Computed values

[r2SCAN] triclinic NH4ZnBP2O8 (space group P-1) (remark: without LO-TO splitting): highest Γ-point phonon frequency = 3423 cm⁻¹
[PBEsol] monoclinic CsK2TlCl4 (space group P2/m), +0.8% biaxial strain in the (001) plane (remark: without LO-TO splitting): highest Γ-point phonon frequency = 152 cm⁻¹
[PBEsol] tetragonal Y3GaAlN5 (space group I4mm) (remark: without LO-TO splitting): highest Γ-point phonon frequency = 681 cm⁻¹
[MEAM (force field)] L11 PtCu, at 3 GPa (remark: without LO-TO splitting): highest Γ-point phonon frequency = 180 cm⁻¹
[rVV10] Sc3BiSe4Te2 (space group Cm) (remark: without LO-TO splitting): highest Γ-point phonon frequency = 256 cm⁻¹
[PBEsol] orthorhombic BaSrAlGe (space group Amm2) (remark: without LO-TO splitting): highest Γ-point phonon frequency = 261 cm⁻¹
[HSE06] rhombohedral CsOsF6 (space group R-3), +3% uniaxial strain along [1-100] (remark: without LO-TO splitting): highest Γ-point phonon frequency = 691 cm⁻¹
[r²SCAN+rVV10] monoclinic C4H10CdCl4F6N2 (space group C2/c) (remark: without LO-TO splitting): highest Γ-point phonon frequency = 3204 cm⁻¹
[r2SCAN] rhombohedral BaCa2(PO4)2 (space group R-3) (remark: without LO-TO splitting): highest Γ-point phonon frequency = 1056 cm⁻¹
[r2SCAN] rhombohedral K2PbSe2O8 (space group R-3m), -2.4% biaxial strain in the (11-20) plane (remark: without LO-TO splitting): highest Γ-point phonon frequency = 908 cm⁻¹
[PBEsol] tetragonal ScCoAl5 (space group P4/mmm) (remark: without LO-TO splitting): highest Γ-point phonon frequency = 383 cm⁻¹
[PBEsol] trigonal Eu2Ni3 (space group P-3m1) (remark: without LO-TO splitting): highest Γ-point phonon frequency = 288 cm⁻¹
[PET-OMAD-S+D3(BJ) (machine-learned potential)] tetragonal AgCuZnSiS4 (space group I-4) (remark: without LO-TO splitting): highest Γ-point phonon frequency = 507 cm⁻¹
[PBEsol] wurtzite AlN (space group P6_3mc), -1.5% biaxial strain in the (11-20) plane (remark: without LO-TO splitting): highest Γ-point phonon frequency = 732 cm⁻¹; vs measured: AlN (F-43m): highest zone-centre phonon 646 cm⁻¹ (film, infrared spectroscopic ellipsometry)
[vdW-DF2] Hg4S3Te (space group P-4m2) (remark: without LO-TO splitting): highest Γ-point phonon frequency = 213 cm⁻¹
[rVV10] TaTi2Sn2Se10 (space group C2/m) (remark: without LO-TO splitting): highest Γ-point phonon frequency = 242 cm⁻¹